Simulation summary

According to DFT (LDA), Mn₂CoGe (F4̄3m) (-1% biaxial strain in the (001) plane) has a magnetization M of 0.75 Bohr magnetons per atom. As measured, unstrained Mn2CoGe (F-43m) has a saturation moment per atom of 0.7475 μB (polycrystal, 5 K, SQUID).